YPaN2Te [I4mm] by r2SCAN shifted to the HSE06 gap + spin-orbit coupling → n(E ⊥ c) at 589 nm 3.81, refractive index at 589 nm for light polarized along c 3.33
Hg(NO3)I [Pnma], holes by r2SCAN + spin-orbit coupling (remark: The holes are so heavy that they may hop rather than move in bands, which the calculation assumes) → (S²σ/τ)_max at T = 300 K 9.5 ×10¹⁰ W/(m K² s), (S²σ/τ)_max at T = 600 K 9.6 ×10¹⁰ W/(m K² s), (S²σ/τ)_max at T = 900 K 8.3 ×10¹⁰ W/(m K² s)
Co14Al [P42/mnm] by r2SCAN + spin-orbit coupling → Al orbital moment for magnetization along the a axis -0.003 Bohr magnetons
monoclinic CsK2(CO3)2 [C2/m, #12] by DFT (r2SCAN) → magnetization M 0.09 μB per atom
2L-Ca(OH)2 by r2SCAN+rVV10 → work of separation W_sep 0.450 J/m2, shear stiffness per unit area 30.6 GPa/nm, interlayer gap measured between outermost atom centers 0.557 Å
ZrTeS [P-3m1, #164], disordered solid solution by hybrid DFT (HSE06) → computed bandgap energy 0.51 eV
CdS6I2 [C2/m] by r2SCAN+rVV10 → volume per atom 27.8 Å^3/atom
Zn0.125Ni0.875O [Fm-3m, #225], disordered solid solution by r2SCAN+U → enthalpy of formation -1.28 eV per atom
cubic TaC, dilute substitutional Mg impurity at the Ta site (MgTa) by DFT (r2SCAN) → dissolution enthalpy under solute-saturated conditions -0.29 eV, volume difference relative to the pure host -0.2 Å³ per solute atom
Mg3Ni [Pnma] by DFT (r2SCAN) → mean Bader charge on magnesium atoms 1.35 e, mean Bader charge on nickel atoms -4.05 e
hexagonal CaSO4 [P6422, #181] by DFT (r2SCAN) (remark: without LO-TO splitting) → highest-frequency Γ mode without LO–TO splitting 1173 1/cm; vs experiment: CaSO4 (Cmcm): highest zone-centre phonon 1160 cm⁻¹ (Raman)
trigonal ordered W0.5Mo0.5S2 [P-3m1, #164] by HSE06 + spin-orbit coupling → undoped electrical conductivity over relaxation time at 900 K 0.0020 ×10¹⁸ per Ω m s
monoclinic C2H12GaN2O11P3 [Cc, #9] by r2SCAN+rVV10 → electron band mass 0.83 mₑ
SrLa3Mn4O12 [Im-3m] by r2SCAN+U → L* 47, CIELAB a* 7, b* 34, colour coordinate C* (CIELAB) 35
tetragonal Cs2NbBr2Cl4 [I4/mmm, #139] by hybrid DFT (HSE06) → computed bandgap energy 1.35 eV
orthorhombic LaAsTe(101)/tetragonal Ba2CaWO6(110) heterojunction by r2SCAN+rVV10 with HSE06 band edges → VBM of the film relative to the substrate 3.72 eV, CBM of the film relative to the substrate -0.0712 eV